Calculated properties

crystal  space group  case  theory  result  experimental value
rhombohedral MgFeF₆  R3̄  -  PET-OMat-S (machine-learned potential)  lowest optical phonon frequency at Γ (imaginary shown as negative) 98.51 1/cm  -
triclinic RbCdSbBr₃Cl₃  P1  -  r2SCAN  lowest optical phonon frequency at Γ (imaginary shown as negative) 25.30 1/cm  -
TiMoZnAl  Pmmm  -  SevenNet-0 (machine-learned potential)  lowest optical phonon frequency at Γ (imaginary shown as negative) 99.10 1/cm  -
monoclinic ordered Ga₀.₅Al₀.₅N  Cm  +0.75% uniaxial strain along [100]  PBEsol  lowest optical phonon frequency at Γ (imaginary shown as negative) 151.7 1/cm; mean electronic dielectric constant ε∞ 5.185; directionally averaged long-wavelength refractive index 2.277  Ga0.5Al0.5N (alloy, P63mc): electronic permittivity = 4.4 (film, in the basal plane, infrared ellipsometry)
rhombohedral ordered Hg₀.₅Zn₀.₅S  R3m  -  PBEsol  lowest optical phonon frequency at Γ (imaginary shown as negative) 37.76 1/cm  -
trigonal Sn₂PtSSe₅  P3m1  at 6 GPa  rVV10  lowest optical phonon frequency at Γ (imaginary shown as negative) 35.56 1/cm  -
rhombohedral Ti₃VCN₃  R3m  -  PBEsol  lowest optical phonon frequency at Γ (imaginary shown as negative) 163.0 1/cm; phonon resistivity ρph perpendicular to c at room temperature 39.02 micro-ohm cm; phonon contribution to the c-axis resistivity at room temperature 51.87 micro-ohm cm; e-ph coupling constant 0.957; electronic mean free path ℓ at room temperature 2.835 nm  -
rhombohedral B₄N₂PAs  R3m  -  GFN1-xTB (tight binding)  lowest optical phonon frequency at Γ (imaginary shown as negative) 136.8 1/cm  -
tetragonal LaHfCu₂  P4/mmm  on the lattice of LaHfRh2  PET-OMat-S (machine-learned potential)  lowest optical phonon frequency at Γ (imaginary shown as negative) 61.53 1/cm  -
orthorhombic Rb₃AgI₂  Immm  -  LDA  lowest optical phonon frequency at Γ (imaginary shown as negative) 31.27 1/cm  -
rhombohedral SnB₂TiS₆  R3̄  +0.5% biaxial strain in the (0001) plane  HSE06  lowest optical phonon frequency at Γ (imaginary shown as negative) 13.77 1/cm  -
Heusler TiFe₂Sn  -  -  LDA  lowest optical phonon frequency at Γ (imaginary shown as negative) 236.7 1/cm  -
orthorhombic scandium(III) selenide (Sc₂Se₃)  Pnma  -  PBEsol  lowest optical phonon frequency at Γ (imaginary shown as negative) 60.03 1/cm  -
cubic MnFe₂In  Fm3̄m  -  PBEsol  lowest optical phonon frequency at Γ (imaginary shown as negative) 204.9 1/cm  -
Hf3TiGe2  Fmm2  -  r2SCAN  lowest optical phonon frequency at Γ (imaginary shown as negative) 94.66 1/cm  -